manganese metasilicate clinopyroxene
functional: PBE+D3
remark: D3 may have made this false
isotropic shear modulus: 40.3 GPa
isotropic Young's modulus: 104 GPa
isotropic Poisson's ratio: 0.290
elastic constant C11: 128 GPa
elastic constant C12: 53.6 GPa
elastic constant C13: 57.8 GPa

AlSb (aluminum antimonide) (space group F-43m)
functional: PBE0
isotropic shear modulus: 33.3 GPa
isotropic Young's modulus: 83.6 GPa
isotropic Poisson's ratio: 0.255
elastic constant C11: 88.1 GPa
elastic constant C12: 41.2 GPa
elastic constant C13: 41.2 GPa
lab value: shear modulus 33 GPa (polycrystal, 298 K), Young's modulus 83 GPa (polycrystal, 298 K), Poisson's ratio 0.33 (zincblende), C11 89.39 GPa (sphalerite, 300 K, ultrasonic wave propagation), C12 44.27 GPa (single crystal, 300 K)

B1 lithium chloride
functional: DFT-LDA
isotropic shear modulus: 27.6 GPa
isotropic Young's modulus: 67.5 GPa
isotropic Poisson's ratio: 0.225
elastic constant C11: 76.4 GPa
elastic constant C12: 23.2 GPa
elastic constant C13: 23.2 GPa
lab value: shear modulus 20.04 GPa (rock salt, 300 K, Hill average of measured single-crystal constants, ultrasonic pulse), Young's modulus 47.97 GPa (NaCl structure, polycrystal, 298 K, Voigt-Reuss-Hill average of single-crystal constants, from single-crystal elastic constants), Poisson's ratio 0.248 (rock salt, 295 K, Hill average of measured single-crystal constants, ultrasonic pulse), C11 49.27 GPa (single crystal, 300 K), C12 23.1 GPa (single crystal, 295 K)

K2SO4 (potassium sulfate) (space group Pnma)
functional: r²SCAN0
isotropic shear modulus: 18.8 GPa
isotropic Young's modulus: 47.8 GPa
isotropic Poisson's ratio: 0.273
elastic constant C11: 64.8 GPa
elastic constant C12: 23.8 GPa
elastic constant C13: 22.2 GPa
lab value: shear modulus 17.4 GPa, Young's modulus 44.1 GPa, Poisson's ratio 0.27